DFT results

| compound | space group | case | functional | remark | result | experimental value |
|---|---|---|---|---|---|---|
| NbSr5N5 | Pbcm | T = 600 K | r²SCAN | - | frequency below which heat is carried (50%) 48 cm-1; frequency below which heat is carried (90%) 148 cm-1 | - |
| Ta3Pt4 | I4/mmm | (110) surface, 4.7 Å film | optPBE-vdW | doubtful: it includes the strain energy of another functional's geometry | surface energy 1.91 J/m² | - |
| UTeBr | Pmmn | - | r²SCAN+rVV10 | - | energy above hull 99 meV/atom; cohesive energy 4.63 eV/atom; density 6.55 g/cm³; formation energy with spin-orbit coupling -1.251 eV/atom | - |
| iridium monoboride (IrB) | P-6m2 | - | r²SCAN | - | interband ε2 (3 eV) 14; interband ε2 (5 eV) 12 | - |
| C2/c Nb2O5(100) on I4/mmm RbAgO(110), fit 2 | - | - | r²SCAN+rVV10 | - | work of separation 1.13 J/m²; shortest distance across 2.14 Å; interface dipole 4.42 eV | - |
| InAg5F8 | C2/m | p-type transport | r²SCAN+SOC | The undoped crystal's own electrons and holes change the coefficient by 10 μV/K or more up to 10¹⁸ per cm³ at 600 K and up to 10²⁰ at 900 K, and the second set's often at heavier doping and lower temperature too. Those values, of which some even have their sign reversed, hang on the gap, and on giving electrons and holes the same relaxation time. r2SCAN usually makes a gap too narrow. HSE06 gives these bands a gap of 2.23 eV; The holes are so heavy that they may hop rather than move in bands, which the calculation assumes | Seebeck coefficient at 300 K (doping 1e+18 per cm³) 748 μV/K; Seebeck coefficient at 300 K (doping 1e+19 per cm³) 550 μV/K; Seebeck coefficient at 300 K (doping 1e+20 per cm³) 352 μV/K; Seebeck coefficient at 300 K (doping 1e+21 per cm³) 158 μV/K | - |
| C26H26Cd2N4O10 | P-1 | - | r²SCAN+rVV10 | - | volume 9.6 Å³ per atom | - |
| Hf3CeO8 | P1 | - | r²SCAN | - | nearest neighbours (Hf–O) 2.02 Å; nearest neighbours (Ce–O) 2.16 Å | - |
| CrPaSi2O8 | I-4m2 | - | r²SCAN+U | - | volume 11.3 Å³ per atom | - |
| L12 Pt3Fe | Pm-3m | +1.6% [111] uniaxial strain | MACE-MPA-0 (machine-learned potential) | not the ground state | volume 15.1 Å³ per atom | unstrained Pt3Fe (Pm-3m): volume = 14.42 Å³/atom (diffraction) |
| C8H7Cl2N3S | P-1 | - | r²SCAN+rVV10 | - | elastic constant (C44) 10.0 GPa; elastic constant (C55) 6.9 GPa; elastic constant (C66) 4.0 GPa; elastic constant (C14) 2.1 GPa; elastic constant (C15) 0.8 GPa; elastic constant (C16) 0.8 GPa | - |
| Ca2Sc2Sn2O | I4/mmm | - | r²SCAN | - | energy of formation -1.55 eV per atom | - |